DFT results

Ga8Si3GeO4 (C2), +3% biaxial strain in the (100) plane / r2SCAN / longest distance from Ga to its first shell of neighbours: 2.188 Å / strain normal to the (100) plane: -1.913 %
Hf3Rh2IrGa3 (P-62m) / r2SCAN / sizes of spin moments (with spin-orbit coupling, Ir): 0.21 μB
TiTaMn₆(110) slab (Fm-3m) / r2SCAN / surface energy: 2.24 J/m2
sodalite-type Ca₄Al₆O₁₂S (I-43m) / r2SCAN / elastic constant (C11): 126 GPa / elastic constant (C12): 79.9 GPa / elastic constant (C44): 38.7 GPa
Mn₂NiPt₉ (P4/mmm) / r2SCAN / mean Bader charge (Mn): 1.13 e / mean Bader charge (Ni): 0.55 e / mean Bader charge (Pt): -0.31 e
Ca₆HfSe₅S₃ (Fmm2) / AK13 / hole mass (harmonic mean over directions): 0.826 m_e
NbCoP (Pnma) / r2SCAN / mean Bader charge (Nb): 1.24 e / mean Bader charge (Co): -0.09 e / mean Bader charge (P): -1.15 e
CaSnB2S6 (R-3), at 600 K / r2SCAN / cubic forces at classical thermal displacements percent of harmonic: 25 / four phonon percent of heat carrying phonons scattering: 23 / tunnelling percent of conductivity: 24
magnesium silicide (Fm-3m) / r2SCAN / volume: 21.2 Å³/atom [measured: volume = 21.22 Å³/atom (diffraction)]
Sr₂Sn (Pnma), Sn vacancy defect / DD-RSH-CAM (remark: further charges may be stable) / transition level above valence band (+2/+1): 0.38 eV / transition level below conduction band (+2/+1): 0.17 eV
SrBi2Te4 (Cmcm) / r²SCAN+rVV10 shifted to the HSE06 gap / refractive index at 589 nm (along a): 5.70 / refractive index at 589 nm (along b): 5.69 / refractive index at 589 nm (along c): 5.59
NbGe₆ (I4/mmm) / r2SCAN / magnetic moment: 0.00 μB/atom
Ge₁₆As₂₁Sb₂₄Se₃₉ glass / r²SCAN with HSE06's shift (remark: a learned potential made the glass; this method failed a lab check: Tauc gap, between like materials) / computed Tauc gap: 0.944 eV
AuGa₅ (P-62m) / HSE06 (remark: doubtful: it relaxed to a cell whose proportions differ from the given one's by over 8%) / density of states within about 0.2 eV of the Fermi level: 0.323 states/eV per atom
Mg₂VCo₅B₂ (P4/mbm) / r2SCAN / states at the Fermi level per eV per atom of its element (V 3d): 0.22 / states at the Fermi level per eV per atom of its element (Co 3d): 0.32 / states at the Fermi level per eV per atom of its element (B 2p): 0.14
LaCuGa (P-6m2) / r2SCAN / colour CIELAB (L*): 75 / colour CIELAB (a*): 4 / colour CIELAB (b*): -1 / colour CIELAB (C*): 4
Sc5Bi (Cmmm) / r2SCAN / mean interband ε2 from 800 to 2500 nm: 32
Mg₃InSn (P2₁/m) / r2SCAN / mean Bader charge (Mg): 1.33 e / mean Bader charge (In): -2.16 e / mean Bader charge (Sn): -1.82 e
CdCON₂H₄Cl₂ (P-1), S-for-N substitution, 2i site, fractional coordinates 0.48, 0.06, 0.8, in equilibrium with the competing phases the host would decompose into / r²SCAN+rVV10 with HSE06 band edges / formation energy with Fermi level at valence band top (charge 0): 4.19 eV / formation energy with Fermi level at valence band top (charge -1): 7.02 eV
I41/amd YSi2(101) on P-3m1 Ce2N2Se(01-11) / r²SCAN+rVV10 / shortest distance across: 1.72 Å / interface dipole: 0.80 eV
La₄N₂SeS₂ (C2/m) / r²SCAN+rVV10 (remark: without LO-TO splitting) / highest zone-center phonon: 574 cm-1
BaAgB₃S₆ (Cc) / r2SCAN (remark: signs depend on the cell's orientation) / Pockels coefficient (r33): -3.72 pm/V / Pockels coefficient (r11): 2.23 pm/V / Pockels coefficient (r62): -1.35 pm/V / Pockels coefficient (r21): -1.11 pm/V / Pockels coefficient (r51): 0.91 pm/V / Pockels coefficient (r23): 0.69 pm/V
CuZnCr₄Se₈ (F-43m) / r2SCAN (remark: metallic, and in good metals electrons carry most of the heat) / bulk over shear modulus: 2.71 / longitudinal sound speed: 4.57 km/s / transverse sound speed: 2.27 km/s / mean sound speed: 2.55 km/s / Debye temperature: 278 K / minimum lattice thermal conductivity: 0.68 W/(m K)
Mo₂O₄(P₂O₇) (Pnma), Sb-for-Mo substitution, Wyckoff position 4c at (-0.0, 0.25, 0.22) / r²SCAN with HSE06 band edges / unpaired electrons (charge +2): 1 / unpaired electrons (charge +1): 0.00 / unpaired electrons (charge 0): 1 / unpaired electrons (charge -1): 0.00